compound & method & conventional cell volume \\
\hline
LuMnO3 (hexagonal, P63cm, Z = 6, 298 K, synchrotron powder XRD) & experiment & 360.6 Å³, or 12.02 Å³ per atom \\
CaZnAsHO5 (P212121, 36 atoms per cell, diffraction) & experiment & 401.6 Å³, or 11.15 Å³ per atom \\
Mo3Ir (Cr3Si type (A15), Pm-3n, Z = 2) & experiment & 123 Å³, or 15.37 Å³ per atom \\
GdHSe2O8 (Pbca, 96 atoms per cell, diffraction) & experiment & 1249 Å³, or 13.01 Å³ per atom \\
CaMnGe (P4/nmm, 6 atoms per cell, diffraction) & experiment & 129.2 Å³, or 21.53 Å³ per atom \\
Pd2Si (Fe2P type, P-62m, 9 atoms per cell) & experiment & 126.8 Å³, or 14.09 Å³ per atom \\
C2H2N2O (Pnma, Z = 4, single crystal, 293 K, single-crystal X-ray diffraction) & experiment & 334.5 Å³, or 11.95 Å³ per atom \\
BaP6H16N4O18 (P31c, Z = 2, 295 K, diffraction) & experiment & 970 Å³, or 10.78 Å³ per atom \\
NiH12SO9 (R3, hexagonal axes, 69 atoms per cell, diffraction) & experiment & 606.8 Å³, or 8.79 Å³ per atom \\
CrPb2F7 (P21/c, Z = 4, 293 K, diffraction) & experiment & 586.1 Å³, or 14.65 Å³ per atom \\
V2Te2H16C5N2O10 (P-1, 74 atoms per cell, 100 K, diffraction) & experiment & 764 Å³, or 10.32 Å³ per atom \\
CdH4C2IN5 (P21/c, Z = 4, 293 K, diffraction) & experiment & 721.7 Å³, or 13.88 Å³ per atom \\